crystal  space group  case  method  result  measured
Ca2IrInC  P4/mmm, No. 123  -  r2SCAN  electronic DOS at the Fermi energy 0.24 per eV per atom  -
C20H14F2  P21/c  -  r²SCAN+rVV10 shifted to the HSE06 gap  zero-frequency electronic refractive index 1.95; ε_inf 3.81; RI at 589 nm 2.08; double refraction at long wavelengths 0.411; Δn at 589 nm 0.506; constringence 8.7  -
SiSe2  P21/c  Br on Se's site, site 4e at 0.28 0.03 0.62, in the growth that favours it most  r²SCAN+rVV10 with HSE06 band edges  formation energy in the +1 charge state with the Fermi level at the valence band maximum -0.36 eV; formation energy in the 0 charge state with the Fermi level at the valence band maximum 1.83 eV; formation energy in the -1 charge state with the Fermi level at the valence band maximum 3.36 eV  -
Dy3NiAlS7  P63  -  r2SCAN  average on-site harmonic force constant for dysprosium 122 N/m; average on-site harmonic force constant for nickel 90 N/m; average on-site harmonic force constant for aluminum 225 N/m; average on-site harmonic force constant for sulfur 129 N/m  -
Co3CrO8  C2/m, No. 12  -  HSE06  calculated monolayer bandgap E_g 2.13 eV  -
Zr4PtCu(110) slab  P4/mmm, No. 123  7.0 Å film  HSE06  calculated E_gap 0.00 eV  -
ThIr5  P6/mmm  -  r2SCAN  cell volume per atom 17.6 Å³/atom  volume = 17.48 Å³/atom (diffraction)
Ca(NH3)2(BH4)2 (calcium borohydride diammoniate)  Pbcn, No. 60  -  r²SCAN+rVV10  hole eff. mass (c direction) 1.4 m₀; hole effective mass along [010] 3.3 m₀; a-axis hole mass m_h,a 7.0 m₀  -
Cs2Ga2As2O  C2/m, No. 12  -  r²SCAN+rVV10  one-dimensional rms displacement of Cs atoms at 298 K 0.129 Å; one-dimensional rms displacement of Ga atoms at 298 K 0.097 Å; one-dimensional rms displacement of As atoms at 298 K 0.099 Å; one-dimensional rms displacement of O atoms at 298 K 0.135 Å  -
SrNi2O4  P21/m, No. 11  -  r²SCAN+U  energy above the ground-state hull 57 meV/atom; mass per unit volume 5.31 g/cm^3  -
Cs2CAs2  I4/mmm  -  PET-MAD-S 1.6 (machine-learned potential)  cell volume per atom 54.1 Å³/atom  -
CaZnSn  Pnma, No. 62  -  r2SCAN  CIELAB lightness L* 80; a* (CIELAB colour) -2; CIE b* -1; C* value in CIELAB color space 3  -
NiNb3Se6  P6322, No. 182  -  r2SCAN  Fermi-level DOS projected onto Ni 3d orbitals (per eV per Ni atom) 0.27; Fermi-level DOS projected onto Nb 4d orbitals (per eV per Nb atom) 0.76; Fermi-level DOS projected onto Se 4p orbitals (per eV per Se atom) 0.11  -
Sr3Lu2Ag2O5Se2  I4/mmm, No. 139  on the lattice of Sr3Sc2Ag2O5Se2  PBEsol  lowest ω_opt(Γ) (< 0 if imaginary) -78.82 cm^-1  -
charge-disproportionated calcium ferrate(IV)  -  -  r²SCAN+U  elastic shear modulus 88.4 GPa; Young's modulus 226 GPa; lateral contraction ratio ν 0.28; mass per unit volume 4.46 g/cm^3; bulk modulus 172 GPa; elastic anisotropy index Aᵁ 0.05  -
TbCrB4  Pbam  -  r2SCAN  bulk modulus B_0 205 GPa  -
Ga2GeO5  Pnnm, No. 58  -  r2SCAN  highest polar longitudinal optical phonon frequency 864 cm^-1  -
HgGaSbTe  R3m, No. 160  interstitial fluorine atom (F_i)  the study of a defect (r²SCAN+rVV10, against HSE06's band edges)  ΔE_f of the defect at midgap under optimal growth conditions for its formation 1.36 eV; interstitial formation energy at mid-gap (elemental reference) -2.42 eV  -
LaAgOTe  P4/nmm  at 300 K  r2SCAN  phonon thermal conductivity (κ_ph) 1.4 W/m·K; lattice thermal conductivity κ_l in the absence of isotopic disorder 1.4 W/m·K; lattice thermal conductivity of a polycrystal with 100 nm grains 1.2 W/m·K; lattice thermal diffusivity 0.80 mm²/s; C_V 1.73 MJ/(m³ K); heat-capacity-weighted mean anharmonic linewidth relative to frequency (%) 7.2  -
EuYbH2Br2  P4mm  -  r2SCAN  μ_0M 0.67 T  -
HfZrS6  Pm  -  r²SCAN+rVV10 and r²SCAN  maximum squared thickness-shear coupling factor 0.0 %; max. e31,f (clamped film) 0.01 C m⁻²; maximum energy harvesting figure of merit 0 GPa  -
NdCrTeO6  P-31c, No. 163  -  r²SCAN+U  mass per unit volume 5.94 g/cm^3; E_compound − E_competing phases -20 meV/atom  -
BaNiPdO4  Imma, No. 74  -  r²SCAN+U  V_zz at the Ba nucleus -13.2 ×10²¹ V/m²; asymmetry parameter of the electric field gradient at Ba 0.78; modulus of the barium nuclear quadrupole coupling e²Qq/h 75.1 MHz; highest pure quadrupole resonance frequency of barium 41.2 MHz; V_zz at the Ni nucleus 7.19 ×10²¹ V/m²; asymmetry parameter of the electric field gradient at Ni 0.03  -
Cu2FeSiS4  Pmn21  (120) surface, ending in CuS over SiS and CuS  r2SCAN  outward displacement of the outermost Cu atoms relative to the slab centre -0.47 Å; outward displacement of the outermost S atoms relative to the slab centre 0.24 Å  -